At the PET-MAD-S 1.6 (machine-learned potential) level, TlCdRhI6 (P312) (remark: without LO-TO splitting) shows a highest optical phonon frequency at Γ of 192 cm-1.
At the r²SCAN + spin-orbit coupling level, electrons as charge carriers in Li3NdSb2 (P-3m1) (remark: The undoped crystal's own electrons and holes change the coefficient by 10 μV/K or more up to 10²⁰ per cm³ at 300 K, up to 10²⁰ at 600 K and up to 10²⁰ at 900 K, and the second set's often at heavier doping and lower temperature too. Those values hang on the overlap, and on giving electrons and holes the same relaxation time. r2SCAN can close a real gap. In the DFT code and without spin-orbit coupling, HSE06 gives these bands a gap of 0.07 eV) shows a maximum PF/τ at 600 K with a Seebeck coefficient of at least 100 μV/K in magnitude of 22 ×10¹⁰ W/(m K² s).
At the r²SCAN+rVV10 level, Ga2S3 (I4_1md) (at a temperature of 600 K) shows a 50% thermal conductivity accumulation frequency at 100 nm grain size of 45 cm-1 and a 90% thermal conductivity accumulation frequency at 100 nm grain size of 176 cm-1.
At the r²SCAN+rVV10 level, Cs3KBi2O5 (Cm) shows an E_above_hull of 50 meV/atom, a crystal binding energy relative to isolated atoms of 3.55 eV per atom, a density of 5.42 g cm⁻³ and a formation enthalpy with spin-orbit coupling of -1.442 eV per atom.
At the HSE06 level, Mo7RhNi2 (P3m1) shows a calculated band gap E_g of 0.00 eV.
At the r2SCAN level, La3Ir4P4 (Immm) shows a ρλ along the worst axis of 76.2 ×10⁻¹⁶ Ω m².
At the r²SCAN+rVV10 level, K3Sm2HoTe6 (C2/m) (remark: 4f levels left out) shows an E_above_hull of 1 meV/atom, a density of 5.25 g cm⁻³ and a formation enthalpy with spin-orbit coupling of -1.649 eV per atom.
At the r²SCAN+rVV10 shifted to the HSE06 gap level, RbCuTe (P-6m2) shows an ordinary index n_o at 589 nm (E ⊥ c) of 2.98 and a refractive index n_c at 589 nm of 2.18.
According to PBEsol+DMFT, BaMn2Sb2 (I4/mmm) (remark: not the ground state) has a largest long-lived d-shell local moment in the paramagnetic state of 3.548 μ_B and a largest instantaneous d-shell magnetic moment of 3.680 μ_B.
According to r²SCAN shifted to the HSE06 gap, Rb2PtF6 (P-3m1) has an ordinary index n_o at 589 nm (E ⊥ c) of 1.61 and a refractive index n_c at 589 nm of 1.58. In experiments on it, the refractive index is 1.542 (powder, at 589 nm, in the basal plane, grain immersion in white light) and the refractive index is 1.512 (powder, at 589 nm, along c, grain immersion in white light).
At the N12 level, Pb3SnS4 (C2/c) (-1% uniaxial deformation along [001]) shows a calculated direct gap E_g,dir of 0.314 eV.
At the r2SCAN level, HfAu6Zn (C2/m) shows a spectral reflectance R(λ) at 450 nm of 55 %, a spectral reflectance R(λ) at 550 nm of 58 %, a spectral reflectance R(λ) at 633 nm of 62 % and a spectral reflectance R(λ) at 650 nm of 62 %.
According to r2SCAN, Au2PdIn (F-43m) has an orbital-resolved DOS at E_F for Au 5d (eV⁻¹ per Au atom) of 0.089, an orbital-resolved DOS at E_F for Pd 4d (eV⁻¹ per Pd atom) of 0.25, an orbital-resolved DOS at E_F for In 5s (eV⁻¹ per In atom) of 0.098 and an orbital-resolved DOS at E_F for In 5p (eV⁻¹ per In atom) of 0.41.
At the HSE06 level, Mg2ZrRh4Ge (P4/mmm) shows a B_0 of 175 GPa.
At the r2SCAN level, Cr substituting for Cu (site 1 of 2) in Cu3Nb2O8 (P-1) (1 in 6) (remark: not the ground state; doubtful: two programs disagree under PBEsol) shows a net μ_spin per cell of 7 μ_B and a largest single-site spin moment (m_max) of 2.527 μ_B.
According to rev-vdW-DF2, PdS6Br2 (P-1) (+1% uniaxial strain along [001]) has a conduction-band effective mass of 1.08 mₑ.
According to r2SCAN, the (010) surface of Ca3YAlTi3O12 (Pc) has an E_vac − E_VBM of 6.42 eV.
According to PBEsol+DMFT, α-Fe (uniaxial strain ∥ [111]: -2.4%, transverse dimensions constant) has a largest long-lived d-shell local moment in the paramagnetic state of 1.563 μ_B and a largest instantaneous d-shell magnetic moment of 2.232 μ_B.
At the r2SCAN level, Ca2LaNbO6 (R3) shows a ratio of bulk modulus to shear modulus of 2.46, a longitudinal sound velocity v_L of 6.33 km/s, a S-wave velocity V_S of 3.25 km/s, an average sound speed v_avg of 3.64 km/s, a Debye characteristic temperature of 446 K and a minimum lattice thermal conductivity of 1.2 W m-1 K-1.
According to HSE06 + spin-orbit coupling, holes in CsHSeO4 (P21/c) (remark: The holes are so heavy that they may hop rather than move in bands, which the calculation assumes) has a thermopower S with 1e+18 carriers/cm³ at 600 K of 826 μV K⁻¹, a thermopower S with 1e+19 carriers/cm³ at 600 K of 627 μV K⁻¹, a thermopower S with 1e+20 carriers/cm³ at 600 K of 429 μV K⁻¹ and a thermopower S with 1e+21 carriers/cm³ at 600 K of 230 μV K⁻¹.
According to r2SCAN, glaserite-type K1.5Na0.5SeO4 (remark: without LO-TO splitting) has a highest optical phonon frequency at Γ of 928 cm-1.
According to r²SCAN+rVV10 shifted to the HSE06 gap, Na3CeSb2Te6 (C2/m) has a refractive index at 589 nm normal to the ab plane of 3.25, a refractive index n_b at 589 nm of 3.80 and a n (E ∥ a, λ = 589 nm) of 3.82.
At the r²SCAN+U level, NaUO3 (R3c) shows a conduction-band effective mass of 3.60 mₑ.
At the r2SCAN level, Ag7Sn (Fm-3m) shows a B_0 of 96 GPa.
According to r2SCAN, SrCl4 (P-1) (remark: doubtful) has a cell parameter along the b axis of 7.848 Å.
According to r²SCAN+rVV10, La6Bi2SbSe3 (C2/m) has an orbital-resolved DOS at E_F for La 5d (eV⁻¹ per La atom) of 0.66, an orbital-resolved DOS at E_F for La 4f (eV⁻¹ per La atom) of 0.13, an orbital-resolved DOS at E_F for Bi 6s (eV⁻¹ per Bi atom) of 0.002, an orbital-resolved DOS at E_F for Bi 6p (eV⁻¹ per Bi atom) of 0.12, an orbital-resolved DOS at E_F for Sb 5s (eV⁻¹ per Sb atom) of 0.002 and an orbital-resolved DOS at E_F for Sb 5p (eV⁻¹ per Sb atom) of 0.097.
According to r²SCAN+rVV10, VS2 (P63mc) has a nearest-neighbour bond length d(V–S) of 2.36 Å.
According to r2SCAN, Li2VO2(PO4) (Pna2_1) (at a temperature of 300 K) has a cubic anharmonic force as a percentage of the harmonic force at classical thermal displacements of 14 and a percentage contribution of tunneling to thermal conductivity of 24.
At the r2SCAN level, CaMgSi2 (Pnma) shows a Si 3p orbital occupancy per atom of 3.6 and an occupied Si 3p band center relative to the Fermi level of -3.52 eV.
According to r2SCAN, HfTaRu2 (P4/mmm) has a D(E_F) of 0.67 per eV per atom.
At the r2SCAN level, LuInO3 (Pnma) shows a conduction-band effective mass of 0.35 mₑ.
According to r²SCAN+rVV10, C2/m Pt3Si(11-1) on Pnma InSbS3(001) has a shortest interatomic distance across the interface of 2.31 Å and an interfacial dipole of 0.42 eV.